Computed values

Task: estimate the DFT (r2SCAN) result for CaYFe₃O₈ [P1].
Answer: formation energy from the elements -2.25 eV per atom

Task: estimate the r2SCAN+rVV10 result for hexagonal GST-147 [P3̄m1].
Answer: D_calc 6.35 g/cc, signed distance to the hull of all other phases (positive above) 2 meV atom⁻¹ and cohesive energy of the solid 2.85 eV per atom
As measured, it has a density of 6.503 g/cm³ (trigonal, calculated from lattice parameters).

Task: estimate the CHGNet 0.3.0 (machine-learned potential) result for L12 NbRu₃ ((001) biaxial strain, ε = -2.4%).
Answer: minimum optical phonon frequency ω_min at the Γ point (imaginary modes negative) -29.20 cm^-1

Task: estimate the DFT (r2SCAN) result for TiNi₂Si₂ [I4/mmm] (ISPIN = 1).
Answer: rigidity modulus 69 GPa and Young's modulus E 183 GPa

Q: What does hybrid DFT (HSE06) give for a sheet of MoSe₂ (molybdenum diselenide) (bilayer, 0° twist, Se atop Se)?
A: The calculated minimum direct band gap is 2.118 eV.

Task: estimate the r2SCAN+rVV10 result for SrCa4 [P63/mmc].
Answer: magnetization M 0.11 μB/atom

Q: What does DFT (r2SCAN) give for Cs₂HfCl₆ (cesium hafnium chloride) [P3̄m1]?
A: The D_calc is 3.88 g/cc, the signed distance to the hull of all other phases (positive above) is 11 meV atom⁻¹ and the cohesive energy of the solid is 4.06 eV per atom.
Experiment gives Cs2HfCl6 (Fm-3m) a density of 3.9 g/cm³ (single crystal).

Q: What does DFT-PBEsol give for CsIr₂As₂ [I4/mmm]?
A: The square-wire resistivity ρ (w = 8 nm, T = 300 K) is 44.7 μΩ·cm.

Q: What does LAK give for Ga₂Al₂P₃As [P3m1] (lattice parameters set to In₂Al₂P₃As values)?
A: The calculated band gap is 1.80 eV.

Q: What does DFT (r2SCAN) give for Ca₂Sb [I4/mmm]?
A: The formation energy from the elements is -1.06 eV per atom.

Q: What does r2SCAN+D3(BJ) give for GaAl₂P₂N [Cm] (remark: doubtful: it includes the strain energy of another functional's geometry)?
A: The formation energy from the elements is -0.75 eV per atom.

Q: What does r2SCAN+D4 give for rhombohedral GST124?
A: The smallest energy separation to the next band among states near the valence band maximum is 0.59 eV, the smallest principal effective mass of holes is 0.09 m_0, the mh* along the heaviest direction is 0.69 m_0, the vertical energy spacing from the valence band edge to the next band below is 1.17 eV and the complexity factor Nv*K* for electrons is 15.1.

Q: What does PBE+D3(BJ) give for a sheet of SbScSe₂Te [R3m] (1L)?
A: The cleavage energy is 0.49 J/m².

Task: estimate the scattering in proportion to the density of states in r2SCAN with spin-orbit coupling result for TbZnSbTe [P3m1] (temperature: 300, doping: 20).
Answer: Seebeck coefficient at 300 K and an electron concentration of 10²⁰ cm⁻³ with a scattering rate proportional to the density of states -103 uV/K and Seebeck coefficient at 300 K and a hole concentration of 10²⁰ cm⁻³ (scattering rate proportional to the DOS) 30 uV/K

Q: What does DFT (r2SCAN) give for WC-type molybdenum phosphide (remark: without LO-TO splitting)?
A: The maximum zone-center phonon frequency (no LO-TO splitting) is 409 cm^-1.
Measurements on it find a highest zone-centre phonon of 409 cm⁻¹ (single crystal, Raman at room temperature).

Task: estimate the DFT (r2SCAN) result for TaWMoP₃ [P6̄].
Answer: DOS within ~0.2 eV of EF 0.301 states/eV per atom